DFT results

crystal  symmetry  case  functional  remark  result  experiment
hexagonal MoB2  No. 191  on the lattice of VB2  PBEsol  doubtful  shear modulus (Hill average) 250.4 GPa; Young's modulus (Hill average) 645.0 GPa; Poisson's ratio (Hill average) 0.288; longitudinal speed of sound in a polycrystal 9.953 km/s; transverse speed of sound in a polycrystal 5.429 km/s; elastic Debye temperature 914.5 K  unstrained MoB2 (phase not stated): Young's modulus = 569 GPa, Debye temperature = 534 K (calorimetric, low-temperature heat capacity)
cubic SrF2  No. 225  -  PET-OMAD-S (machine-learned potential)  -  shear modulus (Hill average) 35.47 GPa; Young's modulus (Hill average) 91.76 GPa; elastic constant C11 127.7 GPa; elastic constant C12 47.17 GPa; elastic constant C44 32.60 GPa; highest zone-centre vibration of the computed cell 347.2 cm⁻¹  shear modulus = 35 GPa (cubic, 293 K, polycrystal average from single-crystal data), Young's modulus = 89 GPa, C11 = 121.6 GPa (300 K, ultrasonic pulse-echo), C12 = 45 GPa (single crystal), C44 = 31.9 GPa (single crystal, 298 K, adiabatic)
rutile GeO2  -  at 12 GPa  PET-OMAD-S (machine-learned potential)  -  shear modulus (Hill average) 86.53 GPa; Young's modulus (Hill average) 235.6 GPa; elastic constant C11 306.1 GPa; elastic constant C12 298.4 GPa; elastic constant C13 196.1 GPa; elastic constant C33 594.9 GPa  GeO2 (P42/mnm) at ambient pressure: C11 = 337.2 GPa (single crystal, ultrasonics); GeO2 (rutile structure, P42/mnm) at ambient pressure: shear modulus = 150.8 GPa (298 K, isotropic average), C12 = 188.2 GPa (298 K), C13 = 187.4 GPa (298 K), C33 = 599.4 GPa (298 K); GeO2 (tetragonal, P42/mnm) at ambient pressure: Young's modulus = 378 GPa
zinc-blende AlP  F-43m  -1% uniaxial strain along [111]  PBEsol  -  shear modulus (Hill average) 46.03 GPa; Young's modulus (Hill average) 117.7 GPa; energy relative to the unstrained cell 0.943 meV/atom; uniaxial stress, positive in tension -1.463 GPa; Poisson's ratio (Hill average) 0.278  -
perovskite CaCsF3  -  -  PBE  -  shear modulus (Hill average) 26.50 GPa; Young's modulus (Hill average) 66.83 GPa; elastic constant C11 90.74 GPa; elastic constant C12 24.56 GPa; elastic constant C44 22.83 GPa  shear modulus = 30.6 GPa (Voigt average of measured elastic constants), C11 = 102 GPa, C12 = 25.3 GPa, C44 = 25.5 GPa
perovskite MgKF3  No. 221  -  PBEsol  -  shear modulus (Hill average) 47.03 GPa; Young's modulus (Hill average) 116.1 GPa; elastic constant C11 139.0 GPa; elastic constant C12 39.78 GPa; elastic constant C44 45.38 GPa  shear modulus = 47 GPa (cubic perovskite), C11 = 138.5 GPa (298 K, ultrasonic pulse superposition), C12 = 43.6 GPa, C44 = 49.83 GPa
trigonal ordered Zn0.5Hg0.5Te  No. 156  -  r2SCAN  -  shear modulus (Hill average) 17.95 GPa; Young's modulus (Hill average) 47.34 GPa; elastic constant C11 66.28 GPa; elastic constant C12 32.88 GPa; elastic constant C13 26.47 GPa  -
orthorhombic Al3P2N  No. 36  -  PET-OMAD-S (machine-learned potential)  -  shear modulus (Hill average) 52.94 GPa; Young's modulus (Hill average) 136.9 GPa; highest zone-centre vibration of the computed cell 623.6 cm⁻¹; energy of mixing from AlN and AlP in the P63mc structure 95.23 meV/atom; Poisson's ratio (Hill average) 0.293; Vickers hardness (empirical estimate) 7.994 GPa  -
rock salt LaP  No. 225  -  PBEsol  -  shear modulus (Hill average) 45.96 GPa; Young's modulus (Hill average) 115.2 GPa; elastic constant C11 179.5 GPa; elastic constant C12 26.82 GPa; elastic constant C44 32.31 GPa; highest zone-centre vibration of the computed cell 222.1 cm⁻¹  -
cubic Na2O  No. 225  at 7.5 GPa  PBE  -  shear modulus (Hill average) 37.79 GPa; Young's modulus (Hill average) 97.30 GPa; elastic constant C11 137.1 GPa; elastic constant C12 45.83 GPa; elastic constant C44 33.30 GPa  -
B1 PbSe  -  -  PBEsol  -  shear modulus (Hill average) 29.49 GPa; Young's modulus (Hill average) 74.78 GPa; elastic constant C11 135.5 GPa; elastic constant C12 12.86 GPa; elastic constant C44 17.18 GPa; Poisson's ratio (Hill average) 0.268  shear modulus = 25.4 GPa, Young's modulus = 65.2 GPa (rock salt, ultrasonic sound velocity), C11 = 123.7 GPa (300 K), C12 = 19.3 GPa (rock salt, 298 K), C44 = 15.53 GPa (cubic, single crystal, 298 K), Poisson's ratio = 0.28
Zn2TeSe  P-4m2  -  PET-OMAD-S (machine-learned potential)  -  shear modulus (Hill average) 25.42 GPa; Young's modulus (Hill average) 66.07 GPa; highest zone-centre vibration of the computed cell 196.9 cm⁻¹; energy of mixing from ZnSe and ZnTe in the F-43m structure 22.33 meV/atom; Poisson's ratio (Hill average) 0.300; longitudinal speed of sound in a polycrystal 3.994 km/s  -
Rb2MoPAs  Immm  -  SevenNet-0 (machine-learned potential)  -  shear modulus (Hill average) 22.41 GPa; Young's modulus (Hill average) 57.75 GPa  -
rock salt SrTe  No. 225  -  PET-OMAD-S (machine-learned potential)  -  shear modulus (Hill average) 20.38 GPa; Young's modulus (Hill average) 50.55 GPa; elastic constant C11 80.72 GPa; elastic constant C12 8.34 GPa; elastic constant C44 13.59 GPa; Poisson's ratio (Hill average) 0.240  -
trigonal ordered Ge0.25Si0.75C  No. 156  -  PET-OMat-S (machine-learned potential)  -  shear modulus (Hill average) 172.3 GPa; Young's modulus (Hill average) 400.6 GPa; elastic constant C11 449.0 GPa; elastic constant C12 95.34 GPa; elastic constant C13 48.40 GPa; elastic constant C33 496.3 GPa  -
CaRh2Si2  I4/mmm  -  PET-OMAD-S (machine-learned potential)  -  shear modulus (Hill average) 71.88 GPa; Young's modulus (Hill average) 180.9 GPa; elastic constant C11 221.6 GPa; elastic constant C12 95.45 GPa; elastic constant C13 78.21 GPa; elastic constant C33 182.9 GPa  -
trigonal HfSiC2  No. 156  -  PET-OMAD-S (machine-learned potential)  -  shear modulus (Hill average) 53.84 GPa; Young's modulus (Hill average) 145.8 GPa; elastic constant C11 272.6 GPa; elastic constant C12 106.5 GPa; elastic constant C13 124.5 GPa; elastic constant C33 244.4 GPa  -
half-Heusler PtHfGe  No. 216  -  PET-OMAD-S (machine-learned potential)  -  shear modulus (Hill average) 58.55 GPa; Young's modulus (Hill average) 156.2 GPa; elastic constant C11 212.8 GPa; elastic constant C12 129.2 GPa; elastic constant C44 73.40 GPa; Poisson's ratio (Hill average) 0.334  -
rock salt CaS  -  at 1 GPa  PET-OMAD-S (machine-learned potential)  -  shear modulus (Hill average) 40.90 GPa; Young's modulus (Hill average) 100.7 GPa; elastic constant C11 141.2 GPa; elastic constant C12 22.76 GPa; elastic constant C44 31.79 GPa; Poisson's ratio (Hill average) 0.231  -
rock salt KI  -  at 3 GPa  PET-OMAD-S (machine-learned potential)  -  shear modulus (Hill average) 7.53 GPa; Young's modulus (Hill average) 20.63 GPa; elastic constant C11 65.00 GPa; elastic constant C12 7.31 GPa; elastic constant C44 1.59 GPa; Poisson's ratio (Hill average) 0.370  KI (Fm-3m) at ambient pressure: shear modulus = 6.21 GPa, Poisson's ratio = 0.3; KI (NaCl structure, Fm-3m) at ambient pressure: Young's modulus = 15.34 GPa (polycrystal, 298 K, Voigt-Reuss-Hill average of single-crystal constants, from single-crystal elastic constants), C12 = 4.1 GPa (298 K, adiabatic); KI (NaCl type, Fm-3m) at ambient pressure: C11 = 27 GPa (single crystal); KI (rocksalt, Fm-3m) at ambient pressure: C44 = 3.7 GPa
tetragonal ordered Zn0.5Hg0.5Se  No. 115  -  Stillinger-Weber (force field)  -  shear modulus (Hill average) 22.05 GPa; Young's modulus (Hill average) 58.72 GPa; elastic constant C11 97.60 GPa; elastic constant C12 35.96 GPa; elastic constant C13 44.12 GPa; elastic constant C33 79.34 GPa  -
orthorhombic Al2BP3  No. 44  -  PET-OMAD-S (machine-learned potential)  -  shear modulus (Hill average) 56.83 GPa; Young's modulus (Hill average) 143.4 GPa; highest zone-centre vibration of the computed cell 674.0 cm⁻¹; energy of mixing from BP and AlP in the F-43m structure 151.5 meV/atom; Poisson's ratio (Hill average) 0.261; Vickers hardness (empirical estimate) 8.582 GPa  -
HfMoN2  P-6m2  -  SevenNet-l3i5 (machine-learned potential)  -  shear modulus (Hill average) 106.4 GPa; Young's modulus (Hill average) 291.8 GPa; elastic constant C11 487.4 GPa; elastic constant C12 302.1 GPa; elastic constant C13 315.6 GPa; elastic constant C33 550.2 GPa  -
cubic Bi3Ag4Mg4Sb  No. 215  -  PET-OMAD-S (machine-learned potential)  -  shear modulus (Hill average) 14.48 GPa; Young's modulus (Hill average) 39.99 GPa; highest zone-centre vibration of the computed cell 181.2 cm⁻¹; energy of mixing from MgAgSb and MgAgBi in the F-43m structure 2.647 meV/atom; Poisson's ratio (Hill average) 0.381; longitudinal speed of sound in a polycrystal 3.188 km/s  -
tetragonal CuNiTi2  No. 129  -  EAM (force field)  -  shear modulus (Hill average) 36.70 GPa; Young's modulus (Hill average) 99.40 GPa; elastic constant C11 126.3 GPa; elastic constant C12 110.2 GPa; elastic constant C13 104.5 GPa; elastic constant C33 131.4 GPa  CuNiTi2 (amorphous): Young's modulus = 93 GPa (bulk metallic glass)
Ni3Y2S2  R-3m  -  PBEsol  -  shear modulus (Hill average) 42.72 GPa; Young's modulus (Hill average) 111.1 GPa; elastic constant C11 147.2 GPa; elastic constant C12 65.15 GPa; elastic constant C13 67.27 GPa; elastic constant C33 138.7 GPa  -
tetragonal PdS  No. 131  -  PET-OMAD-S (machine-learned potential)  -  shear modulus (Hill average) 17.90 GPa; Young's modulus (Hill average) 50.81 GPa; elastic constant C11 137.1 GPa; elastic constant C12 53.98 GPa; elastic constant C13 112.7 GPa; elastic constant C33 228.0 GPa  -
hcp Mg  No. 194  -  PET-OMAD-S (machine-learned potential)  -  shear modulus (Hill average) 19.65 GPa; Young's modulus (Hill average) 49.77 GPa; elastic constant C11 62.88 GPa; elastic constant C12 25.18 GPa; elastic constant C13 18.93 GPa; elastic constant C33 67.71 GPa  shear modulus = 17.7 GPa (hexagonal), Young's modulus = 44.8 GPa (hcp), C11 = 58.6 GPa (single crystal), C12 = 25.61 GPa (hcp, single crystal, 300 K, adiabatic), C13 = 21.4 GPa (hexagonal, single crystal, 298 K), C33 = 61.7 GPa (hcp, single crystal, 298 K)
rock salt NaF  No. 225  -  PET-OMAD-S (machine-learned potential)  -  shear modulus (Hill average) 31.29 GPa; Young's modulus (Hill average) 76.54 GPa; elastic constant C11 97.92 GPa; elastic constant C12 20.11 GPa; elastic constant C44 27.04 GPa; highest zone-centre vibration of the computed cell 275.3 cm⁻¹  shear modulus = 30.7 GPa, Young's modulus = 76 GPa, C11 = 97 GPa, C12 = 24.3 GPa (NaCl structure, single crystal, 298 K, adiabatic, ultrasonic), C44 = 28.1 GPa (cubic, single crystal, 298 K)
cubic ordered Cs0.25Li0.75F  No. 221  -  PBE  -  shear modulus (Hill average) 15.90 GPa; Young's modulus (Hill average) 41.20 GPa; highest zone-centre vibration of the computed cell 375.4 cm⁻¹; Poisson's ratio (Hill average) 0.296; longitudinal speed of sound in a polycrystal 4.444 km/s; transverse speed of sound in a polycrystal 2.393 km/s  -
fcc Pt  -  -  PET-OMAD-S (machine-learned potential)  -  shear modulus (Hill average) 39.67 GPa; Young's modulus (Hill average) 113.3 GPa; elastic constant C11 296.9 GPa; elastic constant C12 246.9 GPa; elastic constant C44 54.09 GPa; highest zone-centre vibration of the computed cell 195.6 cm⁻¹  shear modulus = 61 GPa (polycrystal, 291 K, pure, cast), Young's modulus = 168 GPa (isotropic), C11 = 346.7 GPa (single crystal, 300 K), C12 = 251 GPa (fcc), C44 = 76.5 GPa (single crystal, 300 K)
In5P4As  Imm2  -  PET-OMat-S+D3(BJ) (machine-learned potential)  -  shear modulus (Hill average) 29.48 GPa; Young's modulus (Hill average) 76.30 GPa  -